Computed values

Task: estimate the PBEsol0 result for ordered Ge0.75Si0.25 (space group P3m1) ((0001)-plane biaxial strain: -1.5%).
Answer: calculated bandgap 1.20 eV

Q: What does LAK give for KNa3Mg4Sb4 (space group I4mm)?
A: The calculated bandgap is 1.51 eV.

As measured, Ga3P2Sb (alloy, F-43m) has a band gap of 1.7 eV (film, spectroscopic ellipsometry).
Q: What does DFT-PBEsol give for Ga3P2Sb (space group Imm2) (on the lattice of In3P2Sb)?
A: The calculated bandgap is 0.00 eV.

Task: estimate the r²SCAN+U result for Ag1 F3 Ni1 (space group Pmn2_1).
Answer: calculated bandgap 2.07 eV